Y3SbO3 (C2/m), holes by HSE06 + SOC -> highest power factor over relaxation time (300 K) 18 ×10¹⁰ W/(m K² s), highest power factor over relaxation time (600 K) 42 ×10¹⁰ W/(m K² s), highest power factor over relaxation time (900 K) 65 ×10¹⁰ W/(m K² s)
TaNiAs (Pnma) by DFT-r2SCAN -> volume 14.0 Å³ per atom
AcSr3Sb2N (Immm, no. 71) by r2SCAN+rVV10 -> mean Bader basin volume (Sr) 21.2 Å³, mean Bader basin volume (Ac) 25.8 Å³, mean Bader basin volume (Sb) 57.4 Å³, mean Bader basin volume (N) 19.2 Å³
ZnCaSr (P4/nmm, no. 129) by DFT-r2SCAN -> electrons per atom (filled shells, Zn 3d) 10, band centre from the Fermi level (filled shells, Zn 3d) -7.11 eV
RuCa15O16 (Im-3m, no. 229) by DFT-r2SCAN -> shear modulus 82 GPa, Young's modulus 201 GPa
La3RuI3 (P21/m) by r2SCAN+rVV10 -> volume 36.4 Å³ per atom [observed: volume 36.19 Å³/atom (293 K, diffraction)]
β-Si3N4 (P6_3/m, no. 176), Al–Si defect pair (Al_Si–Si_N) by DFT-HSE06 (remark: Al_Si–Si_N(+4) may not be converged) -> binding energy (positive if they attract) (Fermi level at the valence band's top) 3.56 eV
ScOI (C2/m, no. 12) by DFT (LDA) -> calculated band gap 1.78 eV
amorphous SiO2, Cl on O's site, mean over sites, Fermi level at the valence band's top, against Cl2 molecules and O2 molecules by DFT-r2SCAN (remark: the same calculation in HSE06 failed its lab check; a learned potential made the glass) -> formation energy (charge +1) 1.30 eV, formation energy (charge 0) 5.34 eV, formation energy (charge -1) 9.24 eV
ZnCuPt2Hf2 (Ibam, no. 72) by DFT-r2SCAN -> field gradient Vzz (Cu) -2.06 ×10²¹ V/m², field gradient's asymmetry (Cu) 0.56
BeSrF4 (I4_1/amd, no. 141) by a hybrid's calculation of manganese's light (HSE06 ΔSCF on r2SCAN+U's structure, scaled to measurement) -> energy of Mn²⁺'s emission 2.64 eV
MnP-type PdGe (Pnma, no. 62) by DFT-r2SCAN -> electrons per atom (filled shells, Pd 4d) 9.2, band centre from the Fermi level (filled shells, Pd 4d) -4.02 eV, electrons per atom (filled shells, Ge 4s) 1.5, band centre from the Fermi level (filled shells, Ge 4s) -8.95 eV, electrons per atom (filled shells, Ge 4p) 2.6, band centre from the Fermi level (filled shells, Ge 4p) -3.96 eV
Bi2ZnSrNa2 (Pmc2_1, no. 26) by DFT-HSE06 -> calculated band gap with spin-orbit coupling 0.00 eV
TcK2I2Cl4 (C2/m, no. 12) by r2SCAN+rVV10 -> volume 30.4 Å³ per atom
TiHf3N3 (R3m, no. 160) by DFT-HSE06 -> volume 12.6 Å³ per atom
t-ZrO2 by r2SCAN shifted to the HSE06 gap -> refractive index at 589 nm (across c) 2.24, refractive index at 589 nm (along c) 2.12 [observed: ZrO2 (tetragonal, P42/nmc): refractive index 2.05 (film, visible region, approximate)]
PtTl2F5 (Immm, no. 71) by DFT-r2SCAN -> energy above hull 99 meV/atom, cohesive energy 3.49 eV/atom, density 7.86 g/cm³
AgRb2PSe4 (P-1, no. 2) by r2SCAN+rVV10 -> electrons per atom (filled shells, Rb 4p) 6.0, band centre from the valence band top (filled shells, Rb 4p) -10.74 eV, electrons per atom (filled shells, Ag 4d) 9.9, band centre from the valence band top (filled shells, Ag 4d) -3.15 eV, electrons per atom (filled shells, P 3p) 2.9, electrons per atom (filled shells, Se 4p) 4.7
CaCO3 (P-1) by DFT-r2SCAN -> field gradient Vzz (Ca) -1.48 ×10²¹ V/m², field gradient's asymmetry (Ca) 0.94, quadrupole coupling size (Ca) 1.46 MHz, highest NQR line (Ca) 0.283 MHz, field gradient Vzz (C) 3.14 ×10²¹ V/m², field gradient's asymmetry (C) 0.08 [observed: CaCO3 (Pnma): quadrupole coupling 0.25 MHz (for Ca, give or take 0.05, for ⁴³Ca, by solid-state nuclear magnetic resonance, on powdered pearl and coral)]
Rb4RhTeCl12 (P4/mmm) by r2SCAN+rVV10 -> volume 27.3 Å³ per atom
UCe2Ca3As6 (C2/m, no. 12) by r2SCAN+rVV10 -> electrons per atom (filled shells, Ce 5d) 2.1, electrons per atom (filled shells, Ce 4f) 1.0, band centre from the Fermi level (filled shells, Ce 4f) -0.53 eV, electrons per atom (filled shells, U 6d) 2.7, electrons per atom (filled shells, U 5f) 2.8, band centre from the Fermi level (filled shells, U 5f) -0.94 eV
CsCl-type RbF by DFT-r2SCAN -> net moment 0.00 μB per atom
LaSr2F7 (P3m1, no. 156) by DFT-r2SCAN -> bulk over shear modulus 2.95, longitudinal sound speed 5.06 km/s, transverse sound speed 2.45 km/s, mean sound speed 2.75 km/s, Debye temperature 333 K, minimum lattice thermal conductivity 0.92 W/(m K)
Ta2O5 (C2/m), +2.4% uniaxial strain along [001] by G0W0+BSE -> binding energy of the lowest direct exciton 0.770 eV, energy of the lowest bright exciton 4.993 eV, refractive index at 589 nm with excitons 1.941 [observed: unstrained Ta2O5 (phase not stated): refractive index 2.28 (at 400 nm)]
Ni4BaO8 (R-3m, no. 166), Si atom occupying an O lattice site (site 1 of 2), 1 of 16 replaced by DFT-r2SCAN -> density of states within about 0.4 eV of the Fermi level 0.154 states/eV per atom, spin polarisation near the Fermi level 49.24 %, largest spin moment on one atom 1.596 μB
V2PTe2 (R-3m) by r2SCAN + SOC -> magnetic anisotropy constant 0.48 MJ/m³, magnetic anisotropy energy 0.16 meV per magnetic atom
α-Fe2O3 (R-3c, no. 167), 10 GPa by optB88-vdW+SOC (remark: doubtful: the result may owe much to the strain of another method's geometry) -> density of states within about 0.2 eV of the Fermi level 0.786 states/eV per atom, largest spin moment on one atom 0.923 μB, largest orbital moment on one atom, in size 0.039 μB [observed: Fe2O3 (α, corundum, R-3c) at ambient pressure: ordered moment 5 μB (for Fe, approximate, neutron diffraction)]
CsVP2S7 (C2) by DFT-r2SCAN -> mean Bader charge (Cs) 0.87 e, mean Bader charge (V) 1.55 e, mean Bader charge (P) 1.58 e, mean Bader charge (S) -0.80 e
RhFeTiGe (F-43m, no. 216) by r2SCAN + SOC -> orbital moments (spins along a, Rh) 0.003 μB
CdPt2Ca2 (Immm, no. 71) by PBEsol + SOC -> electron phonon coupling lambda 0.23, three lowest branches share of lambda 35 %, superconducting temperature 0.00 K, superconducting temperature anisotropic 0.00 K, Sommerfeld coefficient with phonon enhancement 6.1 mJ/(K² mol of formula units), states of both spins at Fermi level 0.42 per eV per atom
ZrKS2 (R-3m, no. 166) by DFT-r2SCAN -> volume 22.5 Å³ per atom
SnZnP2 (P-4m2, no. 115) by DFT-r2SCAN -> field gradient Vzz (Zn) 0.43 ×10²¹ V/m², field gradient's asymmetry (Zn) 0.00, quadrupole coupling size (Zn) 1.26 MHz, highest NQR line (Zn) 0.377 MHz, field gradient Vzz (Sn) -0.62 ×10²¹ V/m², field gradient's asymmetry (Sn) 0.00